r2SCAN predicts that zinc metastannate (ZnSnO3) in Amm2 has a formation enthalpy of -1.46 eV/atom.

r2SCAN gives BiLuO3 in Pnma (for T = 300 K) a κ_lat (a axis) of 4.7 W/(m·K), a lattice thermal conductivity along [010] of 4.6 W/(m·K) and a κ_lat (c axis) of 5.3 W/(m·K).

r²SCAN+rVV10 predicts that a neutral C interstitial in NiC2N2S2 in C2/m (42-atom cell) has a maximum host-atom displacement of 0.831 Å.

HSE06 gives C2Li2ScY in R3m a calculated direct gap Eg^dir of 1.56 eV.

r2SCAN predicts that ordered CuIn0.5Ga0.5Te2 in I-42m has a magnetic moment per atom of 0.00 μB per atom.

HSE06 gives Cs2RbPaF8 in I-4m2 a calculated VBM–CBM gap of 6.75 eV.

r2SCAN gives YRu4P3 in P4/mmm an average Y Bader charge of 1.76 e, an average Ru Bader charge of -0.16 e and an average P Bader charge of -0.38 e.

PBEsol+SOC predicts that Co4Rh in I4/m has a magnetic moment per atom of 1.52 μB per atom.

r²SCAN+U gives BiInNi2O6 in R3 (for T = 600 K) a κ_lat (a axis) of 5.2 W/(m·K), a lattice thermal conductivity along [010] of 5.2 W/(m·K) and a κ_lat (c axis) of 5.3 W/(m·K).

r2SCAN gives Co4RuSc5 in P4/mmm a plasma frequency of 2.90 eV, a root mean square (RMS) electron velocity on the Fermi surface of 4.12 ×10⁵ m/s, a λ × ρ0 of 26.3 ×10⁻¹⁶ Ω m², a minimum plasma energy ħω_p of 2.23 eV, a ħω_p (max) of 3.19 eV and a figure of merit ρλ along the optimal transport axis of 22.6 ×10⁻¹⁶ Ω m².

mBJ gives rhodium(III) oxide (Rh2O3) in R-3c (geometry optimized with r2SCAN) a calculated VBM–CBM gap of 1.93 eV. In experiments on it, the optical gap is 1.22 eV (Rh2O3-I, corundum, indirect, weak transition near 830 nm, reflectance).

r²SCAN+U+rVV10 predicts that vanadium pentafluoride (VF5) in P2_1 (without spin polarization) has a volume of 13.6 Å3/atom. In the lab, VF5 (Pnma) shows a volume of 14.16 Å³/atom (diffraction).

r2SCAN predicts that BaCaTaN3 in Cmcm has a mean Bader atomic volume of barium of 25.9 Å^3, a mean Bader atomic volume of calcium of 11.9 Å^3, a mean Bader atomic volume of tantalum of 10.9 Å^3 and a mean Bader atomic volume of nitrogen of 17.0 Å^3.

r2SCAN predicts that Al2Cs2O9P2 in P-1 has a √⟨u²⟩ per Cartesian component for Cs at 0 K of 0.050 Å, a √⟨u²⟩ per Cartesian component for Al at 0 K of 0.047 Å, a √⟨u²⟩ per Cartesian component for P at 0 K of 0.044 Å and a √⟨u²⟩ per Cartesian component for O at 0 K of 0.066 Å.

r2SCAN predicts that Ta3PdN in Cmcm has a tantalum 5d density of states at the Fermi energy per eV per tantalum atom of 0.64, a palladium 4d density of states at the Fermi energy per eV per palladium atom of 0.29 and a nitrogen 2p density of states at the Fermi energy per eV per nitrogen atom of 0.045.

r2SCAN gives the (2 1 3) surface plane of O4RuSr in I4_1/a a surface energy of 0.59 J/m2.